DFT results

4H-tin(IV) sulfide, two-dimensional structure, 1 layer by PBEsol+D3(BJ) -> cleavage energy E$_{cl}$ 0.56 J/m2
germanium with boron and phosphorus concentrations of 10^19.9 and 10^16 cm⁻³ respectively, grown at 900 °C under a hydrogen partial pressure of 10^−4 bar and post-annealed at 600 °C by VASP (PBEsol with hybrid band edges) -> log10 of the hole concentration in cm⁻³ 19.90, acceptor energy level 0.00688 eV, log10 of the compensating charge concentration in cm⁻³ 15.99, dopant supersaturation 0.378 eV
CdHgSe2 (space group P3m1) by PBEsol -> crystallographic density D$_{x}$ 6.822 g/cm³, mean nearest-neighbor separation 2.647 Å, lattice parameter a 4.329 Å, c 7.062 Å, average distance from the Se site to its 4 nearest neighbors 2.650 Å
vacancy-ordered double perovskite Rb2SnBr6 (space group Fm-3m) by r2SCAN+rVV10 -> cell volume per atom 33.0 Å³/atom
Br4 K3 Rb1 (space group Pm-3m, no. 221) by PBEsol -> G$_{H}$ 7.75 GPa, VRH-averaged elastic modulus E 19.83 GPa, maximum zone-centre phonon frequency ω$_{max}$ of the modelled cell 112.8 1/cm, ΔH$_{mix}$ relative to KBr (Fm-3m) and RbBr (Fm-3m) 5.665 meV atom⁻¹, ν$_{VRH}$ 0.280, longitudinal sound speed in the polycrystalline material 2.925 km s⁻¹
RbBeAuS2 (space group Cccm) by r2SCAN -> magnetic moment per atom 0.00 μ_B/atom
N5 Nb2 Ta1 (space group Cmc2$_{1}$, no. 36) by r2SCAN -> crystallographic density D$_{x}$ 7.07 g/cm³, energy above the convex hull of competing phases 2 meV atom⁻¹, cohesive energy 6.73 eV/atom
TlPb2F7 (space group C2/m) by r2SCAN -> ion-clamped dielectric constant (r²SCAN) 3.19
Ba2HfPbO6 (space group P4/mmm) by PW91 -> harmonic mean of the directional hole effective masses 1.838 m_e
epsilon-titanium(II) oxide by r2SCAN+rVV10 -> magnetic moment per atom 0.00 μ_B/atom
SnGeS4 (space group I-4), Bi substituting for Ge, 1 in 5 by HSE06@PBE -> calculated widest band gap in the vicinity of the Fermi level 1.425 eV, calculated ε(lowest unoccupied) − ε(highest occupied) 0.757 eV, total spin magnetic moment of the cell 1 μB, maximum local spin moment 0.113 μB
BaTiS$_{3}$ (barium titanium trisulfide) (space group Pnma, no. 62) by r2SCAN -> magnetic moment per atom 0.00 μ_B/atom
NiCuBe3Zn (space group R3m) by r2SCAN -> resistivity ρ at 300 K 11.3 μΩ cm
Al2 Nb1 (space group P6/mmm, no. 191) by PBE -> cell volume per atom 16.4 Å³/atom
Co1 Ni1 Pt2 (110) (space group Pmmm, no. 47), 4.3 Å film by PBE (remark: doubtful: it includes the strain energy of another functional's geometry) -> specific surface energy 1.65 J/m2
Sb2 Te1 Y1 (space group P4/nmm, no. 129) by r2SCAN+rVV10 -> planar-surface α$_{s}$ 36 %, −ε$_{1}$/ε$_{2}$ at 633 nm 0.78, reflectance R at λ = 633 nm 71 %
Cr1 I1 S1 (space group F-43m, no. 216) by r2SCAN+rVV10 -> cell volume per atom 25.6 Å³/atom
Ag1 Lu1 S2 (space group I4$_{1}$md, no. 109) by r2SCAN -> magnetic moment per atom 0.00 μ_B/atom
wurtzite gallium(III) nitride (space group P6$_{3}$mc, no. 186), at 4 GPa by PBEsol -> lowest zone-centre optic mode frequency (negative when imaginary) 136.2 1/cm, direction-averaged lattice contribution to the thermal conductivity at 300 K 251.2 W m⁻¹ K⁻¹, κ$_{ph}$(300 K) perpendicular to the c axis 254.6 W m⁻¹ K⁻¹, lattice thermal conductivity κ$_{L}$ along c at 300 K 244.4 W m⁻¹ K⁻¹, mean phonon thermal conductivity κ$_{ph}$ at 300 K, excluding phonon-isotope scattering 339.1 W m⁻¹ K⁻¹ [lab value: GaN (P63mc): thermal conductivity 200 W/(m K) (single crystal, 1e+18 carriers per cm³, in the basal plane, 298 K, n-type, laser flash), thermal conductivity 2 W/(cm K) (single crystal, 1e+18 carriers per cm³, along c, 298 K, n-type, laser flash); GaN (P63mc) at ambient pressure: thermal conductivity 2.4 W/(cm K)]
BeWO$_{4}$ (beryllium tungstate) (space group F-43m, no. 216) by PBEsol (remark: doubtful) -> harmonic mean of the directional hole effective masses 2.250 m_e
Cl1 I5 Zr3 (space group C2/m, no. 12) by r2SCAN+rVV10 -> crystallographic density D$_{x}$ 5.70 g/cm³, energy above the convex hull of competing phases 15 meV atom⁻¹, cohesive energy 4.14 eV/atom
cubic aluminium arsenide, +1% uniaxial strain along [001], other dimensions held by PBE+D3(BJ) -> calculated E$_{g}$ 1.46 eV [lab value: unstrained AlAs (F-43m): band gap 2.2 eV (298 K)]
Ca2 Cr1 Fe1 O6 (space group P2$_{1}$/c, no. 14) by r2SCAN -> crystallographic density D$_{x}$ 4.47 g/cm³, energy above the convex hull of competing phases 70 meV atom⁻¹, cohesive energy 5.39 eV/atom, density of states at the Fermi level 0.09 per eV per atom
Al3 Ba4 Bi1 K1 Zn2 (space group P3m1, no. 156) by r2SCAN -> unscreened plasma frequency ω$_{p}$ from the r²SCAN functional 2.12 eV, ρ$_{ph}$(77 K) from Ziman's formula with r2SCAN 10.87 μΩ cm, temperature coefficient of resistivity (TCR) due to electron-phonon scattering at 300 K, calculated with r2SCAN 0.36 % per K, Drude relaxation time at 300 K (r2SCAN) 18.7 fs, ratio of the largest to the smallest principal resistivity calculated with r2SCAN 6.74, minimum over directions of the r2SCAN phonon-limited resistivity ρ at 300 K 41.59 μΩ cm
diamond cubic elemental silicon (space group Fd-3m, no. 227), at 8 GPa by PBE (remark: doubtful) -> coefficient of linear expansion at 300 K averaged over the three principal axes 0.579 ×10⁻⁶ K⁻¹ [lab value: Si (Fd-3m) at ambient pressure: linear thermal expansion coefficient 2.6 10⁻⁶/K (300 K)]
Mo1 S4 W1 (space group Pmmn, no. 59), two-dimensional structure, 2 layers by r2SCAN+D3(BJ) -> surface electron affinity χ 4.19 eV
Ga1 Ge2 Tm2 (space group P4/mbm, no. 127) by PBEsol, quasi-harmonic to first order -> orientationally averaged linear TEC α at T = 300 K (GGA-PBEsol) 15.0 ×10⁻⁶ K⁻¹, linear thermal expansivity α averaged from 300 K to 1000 K using the PBEsol functional 15.3 ×10⁻⁶ K⁻¹, mode-averaged Grüneisen parameter at 300 K calculated with the PBEsol functional 1.74, thermal pressure coefficient αK_T at 300 K (PBEsol) 3.49 MPa/K
cubic calcium difluoride by PBEsol -> lowest zone-centre optic mode frequency (negative when imaginary) 252.9 1/cm, direction-averaged lattice contribution to the thermal conductivity at 300 K 9.393 W m⁻¹ K⁻¹, mean phonon thermal conductivity κ$_{ph}$ at 300 K, excluding phonon-isotope scattering 9.439 W m⁻¹ K⁻¹ [lab value: thermal conductivity 10 W/(m K) (300 K)]
HgTi2N2Cl4 (space group P21/c) by r2SCAN+rVV10 -> crystallographic density D$_{x}$ 4.29 g/cm³, energy above the convex hull of competing phases 36 meV atom⁻¹, cohesive energy 4.35 eV/atom
ZnTe (space group F-43m) by HSE06@PBE -> calculated E$_{g}$ 2.20 eV [lab value: band gap 2.28 eV (zincblende, 300 K)]
Cl1 F3 Sn2 (space group Cmcm, no. 63) by the Bethe-Salpeter equation (on r2SCAN's bands) -> BSE-calculated electron–hole binding energy of the lowest-lying spin-singlet exciton 0.388 eV
Rh3H8 (space group I4/mmm) by r2SCAN -> magnetic moment per atom 0.00 μ_B/atom